DFT results

At the r²SCAN level, MnCaSb2(102) surface (P4/nmm, no. 129) shows a surface energy σ of 0.51 J/m².
According to r²SCAN, MgRh2Cu (P4/mmm) has a volume per atom of 13.6 Å^3/atom.
At the HSE level, antiperovskite Ca3SnO (Pm-3m) (-1.5% uniaxial strain along [111]) shows a volume per atom of 22.2 Å^3/atom. Experiment gives unstrained Ca3SnO (Pm-3m) a volume of 22.59 Å³/atom (diffraction).
At the r²SCAN level, Ru2CoHfC (P4/mmm, no. 123) shows a nearest-neighbour Co–C distance of 1.92 Å, a nearest-neighbour Ru–C distance of 2.04 Å and a nearest-neighbour Hf–Ru distance of 2.80 Å.
According to r²SCAN, initial state alone, MgTaN2 (I41/amd) (element: Mg) has an average magnesium 2p3/2 XPS binding energy (initial-state estimate) of 48.76 eV and an initial-state ΔEB of Mg 2p3/2 (max − min over sites) of 0.00 eV.
At the r²SCAN level, Ti4Nd2Ba6O17 (P6_3/mmc, no. 194) (remark: has imaginary modes) shows an ion-clamped dielectric constant of 4.16, a refractive index n of 2.04, a Δn of 0.050, a R (below Eg) of 0.117, an αel of 57.8 Å³ per formula unit and a highest polar LO phonon frequency of 891 1/cm.
At the r²SCAN+rVV10 level, InS (Immm, no. 71) shows an absolute value of eQV_zz/h at the sulfur nucleus of 5.57 MHz and a maximum sulfur nuclear quadrupole resonance (NQR) frequency of 2.87 MHz.
According to r²SCAN with spin–orbit coupling, AuCuSe4 (P2_1/m, no. 11) (remark: The undoped crystal's own electrons and holes change the coefficient by 10 μV/K or more up to 10¹⁹ per cm³ at 300 K, up to 10²⁰ at 600 K and up to 10²⁰ at 900 K, and the second set's often at heavier doping and lower temperature too. Those values, of which some even have their sign reversed, hang on the gap, and on giving electrons and holes the same relaxation time. r2SCAN usually makes a gap too narrow. HSE06 gives these bands a gap of 0.52 eV) has a thermoelectric power of the undoped crystal along its least conducting principal axis at 600 K of 4 uV/K and a thermoelectric power of the undoped crystal along its least conducting principal axis at 900 K of 29 uV/K.
At the HSE level, Sn3ZrSSe7 (Cm, no. 8) (remark: doubtful: it includes the strain energy of another functional's geometry) shows an enthalpy of formation of -0.65 eV per atom.
According to r²SCAN, CuNiLaP2 (I-4m2, no. 119) has a main component Vzz of the EFG tensor at P of 3.23 ×10²¹ V/m² and a P quadrupolar asymmetry parameter ηQ of 0.05.
According to r²SCAN+rVV10, La3BiN (P63/mmc) has a mass density of 8.02 g/cm³, an E_hull (compound itself excluded from the hull) of 19 meV/atom, an E_coh of 5.20 eV per atom and an electronic density of states at the Fermi level N(EF) of 0.64 per eV per atom.
According to r²SCAN, against HSE06's band edges, Mg at the Ga position (Mg_Ga) in Ga2NaKO4 (I-4, no. 82) has an acceptor ionization energy ΔEA from the valence band edge of 1.79 eV and a distance of the deepest charge transition level from the closer band edge of 1.79 eV.